- CuAl3O2N2 (P-3m1): DFT-HSE06 calculated minimum vertical gap between the valence and conduction bands 4.13 eV
- Nb2 O7 Si1 (P4/mbm): r2SCAN+rVV10 calculated minimum vertical gap between the valence and conduction bands 2.09 eV
- LaAcCoAlO6 (P21/m), no spin: DFT-r2SCAN calculated minimum vertical gap between the valence and conduction bands 1.63 eV
- Al2 Ge2 S7 (Pmn2<sub>1</sub>): DFT-HSE06 calculated minimum vertical gap between the valence and conduction bands 3.56 eV
- Te4 Tl1 Y1 (P4/nbm): DFT-HSE06 calculated minimum vertical gap between the valence and conduction bands 1.62 eV, calculated band gap with SOC 0.45 eV
- Ba1 Ni1 O8 S2 (C2/m): DFT-HSE06 calculated minimum vertical gap between the valence and conduction bands 5.79 eV
- Cr1 Sb1 Se1 (P2<sub>1</sub>/c): DFT-HSE06 calculated minimum vertical gap between the valence and conduction bands 0.65 eV, calculated band gap with SOC 0.65 eV
- Cs1 K1 O3 Zn2 (Cm): DFT-HSE06 calculated minimum vertical gap between the valence and conduction bands 3.14 eV, calculated band gap with SOC 3.14 eV, ρ 4.82 g cm⁻³, energy relative to competing phases 42 meV per atom
- Ba2 Cu1 O6 U1 (I4/m): DFT-r2SCAN calculated minimum vertical gap between the valence and conduction bands 1.33 eV, calculated band gap with SOC 1.16 eV
- SnVCl6 (P-31c): DFT-HSE06 calculated minimum vertical gap between the valence and conduction bands 1.96 eV, calculated band gap with SOC 1.92 eV
- F6 Li2 Rh1 Tl1 (C2/c): DFT-r2SCAN calculated minimum vertical gap between the valence and conduction bands 2.58 eV, calculated band gap with SOC 2.39 eV
- V<sub>3</sub>O<sub>7</sub> (trivanadium heptaoxide) (C2/c): DFT-HSE06 calculated minimum vertical gap between the valence and conduction bands 2.20 eV
- ZrCuSiAs-type LaZnAsO (P4/nmm): DFT-HSE06 calculated minimum vertical gap between the valence and conduction bands 1.31 eV [observed: band gap 1.5 eV (tetragonal ZrCuSiAs-type, quoted from earlier work)]
- Ag4CdGe2S7 (Cc): DFT-HSE06 calculated minimum vertical gap between the valence and conduction bands 1.91 eV, calculated band gap with SOC 1.84 eV
- B2 Bi1 Li1 O5 (C2/c): DFT-HSE06 calculated minimum vertical gap between the valence and conduction bands 4.94 eV, calculated band gap with SOC 4.36 eV, calculated minimum direct band gap with spin-orbit coupling 4.49 eV
- Co2 Te4 Zn1 (Fd-3m): DFT-HSE06 calculated minimum vertical gap between the valence and conduction bands 1.09 eV, calculated band gap with SOC 0.00 eV